- cubic CdLaMg2 (space group Fm-3m): PBE density 4.92 g/cm³, energy above competing phases 52 meV/atom, cohesive energy 2.18 eV/atom, states at Fermi level 0.48 per eV per atom
- monoclinic As2BaCaHg (space group C2/m): r²SCAN+rVV10 net moment 0.00 μB per atom
- tetragonal Ga3P4Sb (space group I-42m): PET-OMat-S (machine-learned potential) energy of formation -0.11 eV per atom
- trigonal Mo2O8RbTi (space group P-3m1): HSE06 computed least direct gap 0.87 eV
- monoclinic B6Ga5O18Sc (space group C2): r2SCAN bulk modulus 206 GPa
- cubic F6SnZr (space group Fm-3m): r2SCAN density 3.13 g/cm³, energy above competing phases 82 meV/atom, cohesive energy 5.13 eV/atom [experiment: F6SnZr (phase not stated): density 4.21 g/cm³ (298 K)]
- cubic Pt4Sb4Zr3 (space group P-43m): r2SCAN density 10.00 g/cm³, energy above competing phases 32 meV/atom, cohesive energy 5.53 eV/atom
- GaAlN2 (space group Pmm2): a calculation of effective masses (r²SCAN on HSE06's structure, without spin-orbit coupling) mean hole mass in r2SCAN 0.77 mₑ, density-of-states mass of the electrons 0.26 mₑ, electron mass in the lightest direction 0.25 mₑ, electron mass in the heaviest direction 0.28 mₑ, electrons' distance to the next band at their edge 0.48 eV, density-of-states mass of the holes 1.61 mₑ
- trigonal ordered In0.5Ga0.5Sb (11-20) surface (space group P3m1), 4.5 Å thick: PET-OMAD-S (machine-learned potential) surface energy 0.38 J/m²
- tetragonal ordered LiIn0.5Al0.5S2 (space group P-42m): r²SCAN+rVV10 volume 20.8 Å³ per atom
- tetragonal FK2NaO (space group P4/nmm): r2SCAN volume 17.7 Å³ per atom
- GaIn2Se4, freestanding sheet, 2L, θ = 180°, Se atop In: LDA density of states within about 0.2 eV of the Fermi level 0.441 states/eV per atom
- monoclinic AsBiO8PSb (space group Pm): SevenNet-l3i5 (machine-learned potential) energy of formation -1.58 eV per atom
- B1 SSr, uniaxial strain ∥ [111]: +2.4%: r2SCAN energy relative to the unstrained cell 3.175 meV/atom, uniaxial stress, positive in tension 1.744 GPa
- magnesite (CMgO3) (space group R-3c): PBEsol lowest optical phonon at the zone centre (negative if imaginary) 213.4 cm⁻¹, mean lattice thermal conductivity at 300 K 16.19 W/(m K), lattice thermal conductivity across the c axis at 300 K 16.28 W/(m K), lattice thermal conductivity along the c axis at 300 K 16.01 W/(m K), mean lattice thermal conductivity at 300 K with a single isotope of each element 16.55 W/(m K) [experiment: thermal conductivity 5.83 W/(m K) (magnesite, polycrystal, 298 K, average over crystal orientations)]
- orthorhombic AsCV3 (space group Pnma): r2SCAN energy of formation -0.60 eV per atom
- rhombohedral KNbO3: HSE06 computed band gap 3.90 eV
- rhombohedral As3KMn4 (space group R-3m): r²SCAN+rVV10 density 4.61 g/cm³, energy above competing phases 39 meV/atom, cohesive energy 3.51 eV/atom
- Ga2AlAs3 (space group I-4m2): GW (G0W0@PBE) computed smallest direct gap 1.711 eV
- orthorhombic Bi3Cl4O4Sm (space group Pmm2): HSE06 (remark: 4f levels left out) computed band gap 3.79 eV
- calcite CaCO3 (space group R-3c): PBEsol lowest optical phonon at the zone centre (negative if imaginary) 96.24 cm⁻¹
- PtS2 (space group P-3m1), sheet, 3 layers: MACE-MPA-0+D3(BJ) (machine-learned potential) cleavage energy 0.64 J/m²
- Mg5Au2P4 (space group P-42m): PBE energy of formation -0.45 eV per atom
- orthorhombic BeCuSe3Zn (space group C2221): PBE density 5.07 g/cm³, energy above competing phases 57 meV/atom, cohesive energy 3.19 eV/atom, states at Fermi level 0.42 per eV per atom
- Hg3(BO3)2 (space group R-3c): r²SCANh net moment 0.00 μB per atom
- antifluorite Rb2Se (space group Fm-3m), -1.2% equibiaxial strain in (001): GLLB-SC mean electron mass 0.40 electron masses
- tetragonal F6KNb (space group P42/mcm): HSE06 computed least direct gap 7.60 eV
- trigonal Au3S2Tl (space group P-3m1): r2SCAN volume 26.1 Å³ per atom
- NiAs-type RhTe: PBEsol volume 19.5 Å³ per atom [experiment: volume 19.51 Å³/atom (diffraction)]
- trigonal As2K3Tb (space group P-3m1): r²SCAN+rVV10 energy of formation -0.61 eV per atom
- LuAl2 (space group Fd-3m), on the lattice of YAl2: PBEsol electron-phonon coupling constant λ 0.406, electrons' mean free path at 300 K 6.183 nm
- ScCuS2 (space group P3m1), +1.6% uniaxial strain along [0001]: PET-OMat-S+D3(BJ) (machine-learned potential) volume 17.7 Å³ per atom [experiment: unstrained ScCuS2 (P3m1): volume 18.40 Å³/atom (diffraction)]